Calculated properties

With MS2, we obtain for zinc-blende AlAs (-2% biaxial strain in the (111) plane) a calculated direct band gap of 2.804 eV. Experimentally, unstrained AlAs (cubic, F-43m) has a smallest direct gap of 2.95 eV.
Calculations on trigonal AlGaInP$_3$ (P3m1) (-2% biaxial strain in the (0001) plane) with HSE06@PBE yield a calculated direct band gap of 2.086 eV.
With HSE06@PBE, we obtain for hexagonal O$_2$Si (P6$_3$22) (+2.4% biaxial strain in the (10-10) plane) a calculated direct band gap of 7.145 eV. Experimentally, unstrained O2Si (P42/mnm) has an optical gap of 8.75 eV (single crystal, 290 K, optical absorption threshold).
Calculations on hexagonal Mo$_2$SSe$_3$ (P-6m2) (-0.75% biaxial strain in the (0001) plane) with PBE+D3(BJ) yield a calculated direct band gap of 1.007 eV.